Computed values

With r²SCAN, we obtain for monoclinic ordered Al0.25In0.75P (Cm, #8) an isotropically averaged linear thermal expansion coefficient (TEC) at 300 K of 3.915 10⁻⁶/K, an average Grüneisen parameter at 300 K of 0.569, a constant-pressure heat capacity at 300 K of 44.30 J/(mol K) and a third-law entropy at 298.15 K of 58.00 J/(mol K).
Calculations on β-Lu2Si2O7 with PET-OMAD-S (machine-learned potential) yield an isotropically averaged linear thermal expansion coefficient (TEC) at 300 K of -1.973 10⁻⁶/K, an average Grüneisen parameter at 300 K of -0.353, a constant-pressure heat capacity at 300 K of 195.9 J/(mol K) and a third-law entropy at 298.15 K of 208.0 J/(mol K). Measurements on it find a linear thermal expansion coefficient of 5.4 10⁻⁶/K (polycrystal, 295 to 1523 K, dilatometry up to 1250 °C).
With PET-OMAD-S (machine-learned potential), we obtain for chalcopyrite AgAlS2 (I-42d) an isotropically averaged linear thermal expansion coefficient (TEC) at 300 K of 3.692 10⁻⁶/K, an average Grüneisen parameter at 300 K of 0.447, a constant-pressure heat capacity at 300 K of 88.12 J/(mol K) and a third-law entropy at 298.15 K of 126.40 J/(mol K).
Calculations on tetragonal K4Li4SeS3 (I4mm, #107) with PET-OMAD-S (machine-learned potential) yield an isotropically averaged linear thermal expansion coefficient (TEC) at 300 K of 27.26 10⁻⁶/K, an average Grüneisen parameter at 300 K of 1.308, a constant-pressure heat capacity at 300 K of 282.2 J/(mol K) and a third-law entropy at 298.15 K of 369.6 J/(mol K).
Calculations on WP (P-6m2) with PET-OMAD-S (machine-learned potential) yield an isotropically averaged linear thermal expansion coefficient (TEC) at 300 K of 4.851 10⁻⁶/K, an average Grüneisen parameter at 300 K of 1.368, a constant-pressure heat capacity at 300 K of 42.92 J/(mol K) and a third-law entropy at 298.15 K of 48.04 J/(mol K).
With GGA-PBEsol, we obtain for GaF3 (R-3c) an isotropically averaged linear thermal expansion coefficient (TEC) at 300 K of 20.34 10⁻⁶/K, a linear thermal expansivity normal to the c-axis at 300 K of 29.41 10⁻⁶/K, an αc at 300 K of 2.199 10⁻⁶/K, an average Grüneisen parameter at 300 K of 0.684, a constant-pressure heat capacity at 300 K of 83.16 J/(mol K) and a third-law entropy at 298.15 K of 87.20 J/(mol K). Experiment gives GaF3 (R-3c) a heat capacity of 88.8 J/(mol K) and a standard entropy of 96 J/(mol K) (298 K).
With PET-OMAD-S (machine-learned potential), we obtain for chalcopyrite AgAlSe2 an isotropically averaged linear thermal expansion coefficient (TEC) at 300 K of 7.104 10⁻⁶/K, an average Grüneisen parameter at 300 K of 0.786, a constant-pressure heat capacity at 300 K of 93.16 J/(mol K) and a third-law entropy at 298.15 K of 153.40 J/(mol K).
Calculations on cubic Ru3Pt (Pm-3m, #221) with PET-OMAD-S (machine-learned potential) yield an isotropically averaged linear thermal expansion coefficient (TEC) at 300 K of 7.719 10⁻⁶/K, an average Grüneisen parameter at 300 K of 2.506, a constant-pressure heat capacity at 300 K of 96.04 J/(mol K) and a third-law entropy at 298.15 K of 126.20 J/(mol K).
Calculations on AlGa3N4 (P-43m) with r²SCAN yield an isotropically averaged linear thermal expansion coefficient (TEC) at 300 K of 3.423 10⁻⁶/K, an average Grüneisen parameter at 300 K of 0.820, a constant-pressure heat capacity at 300 K of 135.12 J/(mol K) and a third-law entropy at 298.15 K of 114.96 J/(mol K).
With PET-OMAD-S (machine-learned potential), we obtain for CsCl-type ScRu an isotropically averaged linear thermal expansion coefficient (TEC) at 300 K of 9.007 10⁻⁶/K, an average Grüneisen parameter at 300 K of 1.557, a constant-pressure heat capacity at 300 K of 47.28 J/(mol K) and a third-law entropy at 298.15 K of 62.12 J/(mol K).
Calculations on cubic In4Bi3Sb (P-43m, #215) with PET-OMAD-S (machine-learned potential) yield an isotropically averaged linear thermal expansion coefficient (TEC) at 300 K of 3.277 10⁻⁶/K, an average Grüneisen parameter at 300 K of 0.337, a constant-pressure heat capacity at 300 K of 195.28 J/(mol K) and a third-law entropy at 298.15 K of 393.92 J/(mol K).
With GGA-PBEsol, we obtain for cubic LiAlGe (F-43m, #216) an isotropically averaged linear thermal expansion coefficient (TEC) at 300 K of 13.26 10⁻⁶/K, an average Grüneisen parameter at 300 K of 1.176, a constant-pressure heat capacity at 300 K of 66.48 J/(mol K) and a third-law entropy at 298.15 K of 73.47 J/(mol K).
With GGA-PBEsol, we obtain for orthorhombic MgSO4 (Cmcm, #63) an isotropically averaged linear thermal expansion coefficient (TEC) at 300 K of 12.85 10⁻⁶/K, an average Grüneisen parameter at 300 K of 1.085, a constant-pressure heat capacity at 300 K of 97.56 J/(mol K) and a third-law entropy at 298.15 K of 90.06 J/(mol K). In the lab, MgSO4 (Cmcm) shows a linear thermal expansion coefficient of 12.5 10⁻⁶/K (300 K, neutron powder diffraction). In the lab, MgSO4 (orthorhombic) shows a standard entropy of 91.6 J/(mol K) (298 K). In the lab, MgSO4 (phase not stated) shows a heat capacity of 96.5 J/(mol K) (298 K).
Calculations on lime (CaO) with GGA-PBEsol yield an isotropically averaged linear thermal expansion coefficient (TEC) at 300 K of 11.84 10⁻⁶/K, an average Grüneisen parameter at 300 K of 1.602, a constant-pressure heat capacity at 300 K of 42.88 J/(mol K) and a third-law entropy at 298.15 K of 40.10 J/(mol K). When CaO (Fm-3m) is measured, the linear thermal expansion coefficient is 12.6 10⁻⁶/K (294 to 811 K), the Grüneisen parameter is 1.31, the heat capacity is 42.8 J/(mol K) and the standard entropy is 39.75 J/(mol K).
Calculations on rhombohedral RhMg (R-3m, #166) with r²SCAN yield an isotropically averaged linear thermal expansion coefficient (TEC) at 300 K of 11.58 10⁻⁶/K, an average Grüneisen parameter at 300 K of 1.734, a constant-pressure heat capacity at 300 K of 47.00 J/(mol K) and a third-law entropy at 298.15 K of 59.44 J/(mol K).
With GGA-PBEsol, we obtain for RuSe2 (Pa-3) an isotropically averaged linear thermal expansion coefficient (TEC) at 300 K of 6.931 10⁻⁶/K, an average Grüneisen parameter at 300 K of 1.532, a constant-pressure heat capacity at 300 K of 69.12 J/(mol K) and a third-law entropy at 298.15 K of 80.34 J/(mol K). As measured, it has a linear thermal expansion coefficient of 8.87 10⁻⁶/K (powder, 298 K, X-ray diffraction), a heat capacity of 69.96 J/(mol K) (powder, 298.15 K, adiabatic calorimetry) and a standard entropy of 80.8 J/(mol K) (298.15 K, adiabatic calorimetry).
With PET-OMAD-S (machine-learned potential), we obtain for tetragonal YScPt2Sb2 (P-4m2, #115) an isotropically averaged linear thermal expansion coefficient (TEC) at 300 K of 10.25 10⁻⁶/K, an average Grüneisen parameter at 300 K of 1.921, a constant-pressure heat capacity at 300 K of 145.68 J/(mol K) and a third-law entropy at 298.15 K of 221.88 J/(mol K).
With r²SCAN, we obtain for zinc-blende Si0.5Ge0.5 (under an applied pressure of 4.5 GPa) an isotropically averaged linear thermal expansion coefficient (TEC) at 300 K of 2.981 10⁻⁶/K, an average Grüneisen parameter at 300 K of 0.539, a constant-pressure heat capacity at 300 K of 21.08 J/(mol K) and a third-law entropy at 298.15 K of 23.95 J/(mol K).
With r²SCAN, we obtain for orthorhombic ordered Sn0.5Si0.5O2 (C222_1, #20) an isotropically averaged linear thermal expansion coefficient (TEC) at 300 K of 20.47 10⁻⁶/K, an average Grüneisen parameter at 300 K of 0.388, a constant-pressure heat capacity at 300 K of 50.79 J/(mol K) and a third-law entropy at 298.15 K of 59.46 J/(mol K).
With r²SCAN, we obtain for orthorhombic MgGePN (I2_12_12_1, #24) an isotropically averaged linear thermal expansion coefficient (TEC) at 300 K of 5.145 10⁻⁶/K, an average Grüneisen parameter at 300 K of 0.695, a constant-pressure heat capacity at 300 K of 80.36 J/(mol K) and a third-law entropy at 298.15 K of 82.40 J/(mol K).
Calculations on Ru4AlGe3 (Im-3m) with r²SCAN yield an isotropically averaged linear thermal expansion coefficient (TEC) at 300 K of 10.56 10⁻⁶/K, an average Grüneisen parameter at 300 K of 2.596, a constant-pressure heat capacity at 300 K of 190.72 J/(mol K) and a third-law entropy at 298.15 K of 238.24 J/(mol K).
Calculations on cubic PdAlSn (F-43m, #216) with GGA-PBEsol yield an isotropically averaged linear thermal expansion coefficient (TEC) at 300 K of 11.76 10⁻⁶/K, an average Grüneisen parameter at 300 K of 1.812, a constant-pressure heat capacity at 300 K of 72.75 J/(mol K) and a third-law entropy at 298.15 K of 103.74 J/(mol K).
With DFT-LDA, we obtain for antifluorite Na2Se an isotropically averaged linear thermal expansion coefficient (TEC) at 300 K of 23.95 10⁻⁶/K, an average Grüneisen parameter at 300 K of 1.286, a constant-pressure heat capacity at 300 K of 73.53 J/(mol K) and a third-law entropy at 298.15 K of 107.91 J/(mol K).
Calculations on cubic ordered Mg2Sn0.25Ge0.75 (Pm-3m, #221) with PET-OMAD-S (machine-learned potential) yield an isotropically averaged linear thermal expansion coefficient (TEC) at 300 K of 18.14 10⁻⁶/K, an average Grüneisen parameter at 300 K of 1.489, a constant-pressure heat capacity at 300 K of 71.73 J/(mol K) and a third-law entropy at 298.15 K of 95.97 J/(mol K).
With r²SCAN, we obtain for cubic Fe (Fm-3m, #225) (under an applied pressure of 5 GPa) (remark: doubtful) an isotropically averaged linear thermal expansion coefficient (TEC) at 300 K of 8.471 10⁻⁶/K, an average Grüneisen parameter at 300 K of 2.131, a constant-pressure heat capacity at 300 K of 24.12 J/(mol K) and a third-law entropy at 298.15 K of 25.95 J/(mol K). Experiment gives Fe (Im-3m) at ambient pressure a linear thermal expansion coefficient of 12.1 10⁻⁶/K (pure), a Grüneisen parameter of 1.6 (derived from expansion, compressibility and heat capacity) and a standard entropy of 27.3 J/(mol K) (298.15 K, evaluated compilation). Experiment gives Fe (bcc, Im-3m) at ambient pressure a heat capacity of 25 J/(mol K) (293 K).
With r²SCAN, we obtain for cubic HfGe (Fm-3m, #225) an isotropically averaged linear thermal expansion coefficient (TEC) at 300 K of 8.029 10⁻⁶/K, an average Grüneisen parameter at 300 K of 1.499, a constant-pressure heat capacity at 300 K of 48.06 J/(mol K) and a third-law entropy at 298.15 K of 68.48 J/(mol K).
Calculations on Ag2Al2Se3S (C2) with GGA-PBEsol yield an isotropically averaged linear thermal expansion coefficient (TEC) at 300 K of 2.600 10⁻⁶/K, an average Grüneisen parameter at 300 K of 0.259, a constant-pressure heat capacity at 300 K of 182.96 J/(mol K) and a third-law entropy at 298.15 K of 289.92 J/(mol K).
With DFT-LDA, we obtain for cubic CaSn3Te4 (Pm-3m, #221) an isotropically averaged linear thermal expansion coefficient (TEC) at 300 K of 18.92 10⁻⁶/K, an average Grüneisen parameter at 300 K of 2.188, a constant-pressure heat capacity at 300 K of 203.12 J/(mol K) and a third-law entropy at 298.15 K of 382.16 J/(mol K).
Calculations on tetragonal PbTiO3 with PET-OMAD-S (machine-learned potential) yield an isotropically averaged linear thermal expansion coefficient (TEC) at 300 K of 4.415 10⁻⁶/K, an average Grüneisen parameter at 300 K of 0.201, a constant-pressure heat capacity at 300 K of 102.75 J/(mol K) and a third-law entropy at 298.15 K of 126.80 J/(mol K). Measurements on it find a linear thermal expansion coefficient of -6.63 10⁻⁶/K (298 to 763 K, mean coefficient of the unit-cell volume), a heat capacity of 104.4 J/(mol K) (298 K) and a standard entropy of 26.75 cal/(mol K) (distorted CaTiO3 type, 298 K).
With PET-OMAD-S (machine-learned potential), we obtain for trigonal ZrSc2Al9 (P-3m1, #164) an isotropically averaged linear thermal expansion coefficient (TEC) at 300 K of 14.74 10⁻⁶/K, an average Grüneisen parameter at 300 K of 1.757, a constant-pressure heat capacity at 300 K of 274.9 J/(mol K) and a third-law entropy at 298.15 K of 293.8 J/(mol K).
Calculations on rock-salt RbH with GGA-PBEsol (remark: doubtful) yield an isotropically averaged linear thermal expansion coefficient (TEC) at 300 K of 37.51 10⁻⁶/K, an average Grüneisen parameter at 300 K of 1.127, a constant-pressure heat capacity at 300 K of 40.60 J/(mol K) and a third-law entropy at 298.15 K of 62.86 J/(mol K).
With DFT-LDA, we obtain for β-SnTe an isotropically averaged linear thermal expansion coefficient (TEC) at 300 K of 17.39 10⁻⁶/K, an average Grüneisen parameter at 300 K of 2.039, a constant-pressure heat capacity at 300 K of 50.74 J/(mol K) and a third-law entropy at 298.15 K of 98.86 J/(mol K). Experiment gives SnTe (Fm-3m) a linear thermal expansion coefficient of 21.3 10⁻⁶/K (298 K), a heat capacity of 12.422 cal/(mol K) (298 K) and a standard entropy of 101 J/(mol K) (298 K).